Calculated properties

When K2LiScI2Br4 (I4/m) (-1.5% biaxial strain in the (110) plane) is calculated with DFT (PBEsol), the static relative permittivity is 11.8.

We ran r2SCAN and r2SCAN+rVV10 on AlBa$_{2}$SbSe$_{5}$ (Cmc2$_{1}$, #36) and found that its static relative permittivity is 77.0.

When ternary skutterudite Ge$_{3}$Ir$_{2}$Se$_{3}$ is calculated with r2SCAN+rVV10, the static relative permittivity is 18.9.

When AuAsS$_{2}$ (P$\bar{1}$, #2) is calculated with DFT (r2SCAN), the static relative permittivity is 25.5.

We ran DFT (PBEsol) on Mg2BeHgZn2Te6 (C2) (remark: doubtful) and found that its static relative permittivity is 11.3.

We ran r2SCAN and r2SCAN+rVV10 on Ba2HfSe3S (Immm) and found that its static relative permittivity is 30.0.

We ran DFT (PBEsol) on alpha-KNO$_{3}$ and found that its static relative permittivity is 4.8. In experiments on it, the static permittivity is 4.37 (powder, 293 K, radio-frequency dielectric measurement).

When cubic perovskite cesium cadmium fluoride is calculated with DFT (r2SCAN), the static relative permittivity is 8.1.